Simulation summary

Formula, Symmetry, Method, V/N [Å³/atom], experiment
PtCuTe4, P2/m, WC, 24, -
triclinic C20H17NO8S2, P1, r2SCAN+rVV10, 10, "volume = 11.26 Å³/atom (294 K, diffraction)"
trigonal Al2BPAs2, P3m1, DFT-r2SCAN, 19, -
monoclinic K3Sm2DyS6, C2/m, r2SCAN+rVV10, 26, -
tetragonal Ti3RhNi2, P4/mmm, HSE12s, 14, -
Cu3MoSe4, P-43m, DFT-r2SCAN, 22, -
orthorhombic Ta3Mo2B6, Cmmm, DFT-r2SCAN, 10, -
monoclinic Pd3Ag2AuO6, P2/m, SevenNet-0 (machine-learned potential), 14, -
monoclinic TaNbO2Br4I2, Cm, rVV10, 28, -
CrFePt2, I-4m2, DFT-r2SCAN, 14, -
tetragonal Sc4FeCu3, P4/mmm, DFT-r2SCAN, 17, -
monoclinic Sr2Si2Se5, P2_1/c, r2SCAN+rVV10, 26, -